| Compound | Symmetry | System | Functional | Volume [A^3/atom] | experiment |
|---|---|---|---|---|---|
| B2 TiRu | Pm-3m | - | r2SCAN meta-GGA | 14 | volume 14.42 Å³/atom (diffraction) |
| Ca2HfTiSb4 | No. 10 | 1 + 1 superlattice | r2SCAN meta-GGA | 27 | - |
| NbVN2 | No. 187 | - | vdW-DF | 10 | - |
| orthorhombic BaSi2 | Pnma | -1% uniaxial strain along [010] | r2SCAN meta-GGA | 29 | unstrained BaSi2 (Pnma): volume 29.03 Å³/atom (diffraction) |
| Sr2ThAg2S5 | No. 12 | - | HSE06 hybrid DFT | 24 | - |
| Cr2Ni6Pt | C2/m | - | r2SCAN meta-GGA | 12 | - |
| NaH (sodium hydride) | No. 221 | - | r2SCAN meta-GGA | 13 | NaH (Fm-3m): volume 14.53 Å³/atom (diffraction) |
| Ta3Ni4 | No. 139 | +0.8% biaxial strain in the (110) plane | GGA-PBEsol | 14 | - |
| CuV2S4 | No. 227 | - | GGA-PBEsol | 16 | - |
| Hf4BN3 | Pm-3m | - | r2SCAN meta-GGA | 12 | - |
| ZrCr6Ge6 | Amm2 | - | r2SCAN meta-GGA | 15 | - |
| RbTlVI6 | P312 | - | r2SCAN+U+rVV10 | 43 | - |
| Sc3TiN2 | No. 194 | at 6 GPa | PET-MAD-S 1.6 (machine-learned potential) | 14 | - |
| YAlO3 | Imma | - | vdW-DF3-opt1 | 10 | YAlO3 (P63/mmc): volume 12.34 Å³/atom (diffraction) |
| TlBaScF6 | P312 | - | r2SCAN meta-GGA | 20 | - |
| B2 PdCu | Pm-3m | - | PET-OMAD-S (machine-learned potential) | 13 | volume 13.34 Å³/atom (diffraction) |
| ordered Mg0.5Cd0.5Po | No. 160 | - | r2SCAN+rVV10 | 37 | - |
| La2WO6 | No. 14 | - | r2SCAN meta-GGA | 15 | La2WO6 (Pmn21): volume 15.04 Å³/atom (298 K, diffraction) |
| Ba6Tc3O14 | No. 143 | - | r2SCAN meta-GGA | 18 | - |
| Mg2NiIr3Ge4 | P-4m2 | - | r2SCAN meta-GGA | 16 | - |
| GdV0.25Ga0.75O3 | Pnma | random alloy | r2SCAN+U | 11 | - |
| Cs2PdH4 | P42/mnm | - | r2SCAN+rVV10 | 24 | - |
| ordered Hf0.75Ti0.25Zn | No. 229 | - | r2SCAN meta-GGA | 17 | - |
| SrNi2 | No. 12 | - | r2SCAN meta-GGA | 19 | - |